CuSe2Cl in P21/c by r²SCAN+D4, averaged at 300 K -> average hole effective mass 1.67 mₑ
K2Cu3S3 in P-62m by r²SCAN+rVV10 -> transparency bandwidth above the lowest plasmon energy 1.67 eV, spectral width of the hyperbolic region 1.24 eV, chroma 15, CIE L* 30, a* (CIE 1976 L*a*b*) 1, b* value -15
1T-tantalum diselenide by r²SCAN, from the optical spectrum -> ħω_p (Drude) 4.28 eV; vs experimental value: TaSe2 (P63/mmc): plasma energy = 0.746 eV (single crystal, along c, polarised reflectivity)
germanium(IV) sulfide in I-42d, no. 122, fixed GeSe2 cell by DFT (PBE) -> conduction-band effective mass 0.73 mₑ